DFT results

r²SCAN+U gives trigonal TlMnNpCl₆ (P3̄1c) an average Bader volume per Tl atom of 34.3 Å^3, an average Bader volume per Mn atom of 11.4 Å^3, an average Bader volume per Np atom of 21.6 Å^3 and an average Bader volume per Cl atom of 34.4 Å^3. PBE0 predicts that cubic cesium lead chloride (Pm3̄m) has a formation enthalpy of -1.6 eV atom⁻¹. DFT (PBEsol) predicts that the (100) tetragonal Ta₈Pt surface (I4/mmm) (film 9.6 angstroms in thickness) has an average DOS within approximately ±0.2 eV of the Fermi level of 1.093 states/eV per atom. r2SCAN meta-GGA gives La2Ni4Ge3As (P4mm) a dNN(Ni–Ge) of 2.35 angstrom, a dNN(Ni–As) of 2.38 angstrom, a dNN(La–Ge) of 3.23 angstrom and a dNN(La–Ni) of 3.23 angstrom. r2SCAN meta-GGA gives orthorhombic YbZn₃O₄ (Cmmm) a saturation magnetisation μ_0M_s of 0.042 T and a spin polarization P at the Fermi energy of -92 %. HSE06 hybrid DFT gives a film of AgAlS₂(103) [I4̄2d] on AgInS₂(103) [I4̄2d] (remark: not checked against measurements) a valence band offset (film relative to the substrate) of -0.38 eV and a conduction band offset (film relative to the substrate) of 1.35 eV. r²SCAN with HSE06 band edges predicts that a substitutional Al impurity at the Ge site (AlGe) in scheelite-type hafnium germanate has a (0/-1) acceptor level above the valence band of 1.16 eV and a (0/-1) acceptor level below the conduction band of 5.05 eV. DFT (PBEsol) predicts that orthorhombic ZrV₃C₄ (Pmm2) has a Debye temperature (elastic) of 494.3 K. r²SCAN with spin–orbit coupling gives tetragonal CrPd₁₄Sn (P4/mmm) a spin magnetization μ₀M of 0.15 T. PBEsol+DMFT gives hexagonal CoNi₅ (P6̄2m) (in the CoPd₅ lattice) a largest screened d-shell local moment in the paramagnetic phase of 1.774 Bohr magnetons and a maximum instantaneous local moment of a d shell of 1.952 Bohr magnetons. r2SCAN meta-GGA predicts that Ca2Pd3CuSb4 (P-4m2) has a magnitude of e²qQ/h at the Cu site of 1.44 MHz and a maximum copper nuclear quadrupole resonance (NQR) frequency of 0.718 MHz. r²SCAN+U and HSE06 gives monoclinic chromium metaphosphate (C2/c) (remark: has imaginary modes) an ε∞ of 2.73, an optical index n of 1.65, a birefringence δ of 0.020, a reflectance R (hν < Eg) of 0.060, an electronic dipole polarizability of 13.9 Å³ per formula unit and a highest LO frequency of the IR-active modes of 1344 cm⁻¹. PBEsol+DMFT gives tetragonal Pt₄CoNi (P4/nmm) a calculated band gap of 0.0 eV. CAM-B3LYP predicts that monoclinic C₈H₆S₂ (P2₁/c) (sheared by +1.2% between the [001] and [010] axes) has a calculated minimum direct band gap of 6.306 eV. r²SCAN with spin–orbit coupling predicts that p-type conduction in rhombohedral ScSb₃Te₆ (R3̄m) (remark: The undoped crystal's own electrons and holes change the coefficient by 10 μV/K or more up to 10¹⁸ per cm³ at 600 K and up to 10¹⁹ at 900 K, and the second set's often at heavier doping and lower temperature too. Those values, of which some even have their sign reversed, hang on the gap, and on giving electrons and holes the same relaxation time. r2SCAN usually makes a gap too narrow. HSE06 gives these bands a gap of 0.87 eV) has a thermopower S with 1e+18 carriers/cm³ at 300 K of 522 uV/K, a thermopower S with 1e+19 carriers/cm³ at 300 K of 329 uV/K, a thermopower S with 1e+20 carriers/cm³ at 300 K of 172 uV/K and a thermopower S with 1e+21 carriers/cm³ at 300 K of 57 uV/K. r²SCAN+U predicts that monoclinic Zn₂Pt₃O₈ (C2/m) has a calculated band gap of 1.5 eV. r2SCAN meta-GGA gives cubic Na₃CeF₈ (Pm3̄m) a density of states at the Fermi energy of 0.63 per eV per atom. r²SCAN with HSE06 band edges predicts that a substitutional O impurity at the N site (ON) in monoclinic Y(CN₂)F (P2₁/m) (2e site (0.56, 0.25, 0.78), in equilibrium with the decomposition products of the host) has a defect formation energy at the valence band maximum (q = +1) of 0.12 eV, a defect formation energy at the valence band maximum (q = 0) of 3.57 eV and a defect formation energy at the valence band maximum (q = -1) of 6.69 eV. r2SCAN meta-GGA predicts that Mg5ZrAg6 (Immm) has an interband ε2 at 0.5 eV of 107, an interband ε2 at 0.75 eV of 70, an interband ε2 at 1 eV of 55, an interband ε2 at 1.25 eV of 48, an interband ε2 at 1.5 eV of 30 and an interband ε2 at 2 eV of 17. r2SCAN meta-GGA predicts that monoclinic La₃Bi₆SbAs₂ (C2/m) has a softest optical mode frequency at q = 0 (negative if unstable) of 18.08 cm⁻¹. r2SCAN meta-GGA gives trigonal Sr₃Mg₂In (P3̄m1) a Sr 4d PDOS at EF (states/eV/Sr atom) of 0.72, an In 5s PDOS at EF (states/eV/In atom) of 0.027 and an In 5p PDOS at EF (states/eV/In atom) of 0.65. r2SCAN meta-GGA predicts that a film of crystalline NbZrN₂ on HfSiO₄, with 2 O/nm² at the interface (remark: a learned potential made the glass; this method failed its lab check) has a Φm,eff of 4.455 eV. MACE-MPA-0 (machine-learned potential) predicts that trigonal CaTlO₆Cl (P312) has a softest optical mode frequency at q = 0 (negative if unstable) of -65.56 cm⁻¹. HSE06 hybrid DFT gives monoclinic AuV₂O₆ (C2/c) a calculated Eg^dir of 1.40 eV and a calculated SOC-corrected band gap of 1.36 eV. DFT (PBEsol) gives Fe6Ga2Al (C2/m) a mean atomic volume of 12 Å³/atom. r²SCAN+rVV10 predicts that orthorhombic C₅HF₄N (Pnma) has a hydrogen electric field gradient (Vzz) of 2.87 ×10²¹ V/m², an EFG asymmetry parameter η at the H site of 0.05, a magnitude of e²qQ/h at the H site of 0.199 MHz, a maximum hydrogen nuclear quadrupole resonance (NQR) frequency of 0.152 MHz, a nitrogen electric field gradient (Vzz) of -8.24 ×10²¹ V/m² and an EFG asymmetry parameter η at the N site of 0.06. r²SCAN+rVV10 gives cubic Sr₃BiI₃ (Pm3̄m) an EFG asymmetry parameter η at the I site of 0.00, a magnitude of e²qQ/h at the I site of 239 MHz and a maximum iodine nuclear quadrupole resonance (NQR) frequency of 71.6 MHz. r2SCAN meta-GGA gives Li3BN2 (P21/c) (at 300 K) an a-axis phonon thermal conductivity κph of 3.0 W/(m·K), a κL along b of 2.0 W/(m·K) and a κL,c of 2.8 W/(m·K). r2SCAN meta-GGA gives Ca3MoO6 (R-3) an average QTAIM charge of Ca of 1.59 e, an average QTAIM charge of Mo of 2.89 e and an average QTAIM charge of O of -1.28 e. r2SCAN meta-GGA predicts that monoclinic Mg₂Au₆Sn (C2/m) has a density of states at the Fermi energy of 0.25 per eV per atom. r²SCAN+rVV10 predicts that tetragonal MgCu₂SnTe₄ (I4̄2m) has a formation enthalpy of -0.4 eV atom⁻¹. Experiment gives BP (F-43m) a smallest direct gap of 4.25 eV (film, photo- and electroreflectance). r2SCAN meta-GGA predicts that zinc blende boron phosphide (uniaxial strain ∥ [110]: -1%) has a calculated minimum direct band gap of 3.440 eV.